Calculated properties

rhombohedral Mg₄PdAg₂ (space group R-3m) was studied in DFT (r2SCAN), where its lattice constant a equals 4.572 Å and its lattice constant c equals 22.18 Å.
Mo_Nb (next to 1 C and 4 N) in trigonal AlNbCN (space group P3m1) (1 of 12 replaced) was studied in DFT (r2SCAN), where its lattice constant a equals 3.465 Å, its lattice constant c equals 13.96 Å, its mean distance from the doped site to its 5 nearest neighbours equals 2.117 Å and its change in volume per atom equals -0.460 %.
trigonal SrNb₂O₆ (space group P-31m) was studied in hybrid DFT (HSE06), where its lattice constant a equals 5.291 Å, its lattice constant c equals 5.337 Å, its density equals 4.740 g/cm³, its mean distance to the nearest neighbour equals 2.042 Å, its shortest distance from Nb to its first shell of neighbours equals 1.976 Å and its longest distance from Nb to its first shell of neighbours equals 1.976 Å. When SrNb2O6 (monoclinic, P21/c) is measured, the density is 5.11 g/cm³ (298 K).
Within vdW-DF-cx, PbCl2-type ThS2 (space group Pnma) is found to have a lattice constant a of 7.217 Å, a lattice constant b of 4.234 Å and a lattice constant c of 8.596 Å. In experiments on it, a = 7.263, b = 4.267, c = 8.617 Å (diffraction, on the paper's own axes).
Within HSE06+D3, hexagonal HgO (+1% uniaxial strain parallel to [11-20]) is found to have a lattice constant a of 3.676 Å, a lattice constant c of 8.839 Å, a density of 10.37 g/cm³, a mean distance to the nearest neighbour of 2.030 Å, a shortest distance from O to its first shell of neighbours of 2.030 Å and a longest distance from O to its first shell of neighbours of 2.031 Å. Measurements on unstrained HgO (P3121) find a = 3.577, c = 8.681 Å (diffraction). Measurements on unstrained HgO (trigonal, P3121) find a density of 11.14 g/cm³.
rhombohedral YRhF₆ (space group R-3) was studied in DFT-PBEsol (remark: doubtful), where its lattice constant a equals 5.495 Å.
WMoAs2Br2 (space group P3m1) (-2% biaxial strain in the (0001) plane) was studied in r2SCAN+D3(BJ), where its lattice constant a equals 3.214 Å, its lattice constant c equals 13.31 Å, its density equals 8.218 g/cm³, its mean distance to the nearest neighbour equals 2.556 Å, its shortest distance from Mo to its first shell of neighbours equals 2.543 Å and its longest distance from Mo to its first shell of neighbours equals 2.579 Å.
Within r2SCAN+D3(BJ), 3R-MoSe2 (space group R3m) (-2.4% uniaxial strain along [0001]) is found to have a lattice constant a of 3.311 Å, a lattice constant c of 18.99 Å, a density of 7.015 g/cm³, a mean distance to the nearest neighbour of 2.525 Å, a shortest distance from Se to its first shell of neighbours of 2.524 Å and a longest distance from Se to its first shell of neighbours of 2.526 Å. In experiments on unstrained MoSe2 (3R, R3m), a = 3.292, c = 19.392 Å. In experiments on unstrained MoSe2 (hexagonal, P63/mmc), the density is 6.9 g/cm³ (298 K).
orthorhombic Bi₂ZnB₂O₇ (space group Pba2) was studied in DFT (r2SCAN), where its lattice constant a equals 10.837 Å, its lattice constant b equals 11.008 Å and its lattice constant c equals 4.905 Å. Experiment gives it a = 10.823, b = 11.016, c = 4.884 Å (293 K, diffraction, on the paper's own axes).
trigonal Au₅CuSn₆ (space group P-31m) was studied in DFT (r2SCAN), where its lattice constant a equals 7.487 Å, its lattice constant c equals 5.499 Å, its density equals 10.95 g/cm³, its mean distance to the nearest neighbour equals 2.755 Å and its shortest distance between two atoms equals 2.749 Å.
Within DFT-PBEsol, Ga_Ag in orthorhombic AgAlO₂ (25% Ga-doped) is found to have a lattice constant a of 5.232 Å, a lattice constant b of 6.969 Å, a lattice constant c of 5.539 Å, a mean distance from the doped site to its 4 nearest neighbours of 2.312 Å and a change in volume per atom of 0.384 %.
Ni2Pd4Cu3Sn3 (space group P3m1) (at 4 GPa) was studied in DFT (r2SCAN), where its lattice constant a equals 4.334 Å, its lattice constant c equals 10.64 Å, its density equals 10.46 g/cm³, its mean distance to the nearest neighbour equals 2.566 Å, its shortest distance from Pd to its first shell of neighbours equals 2.561 Å and its longest distance from Pd to its first shell of neighbours equals 3.235 Å.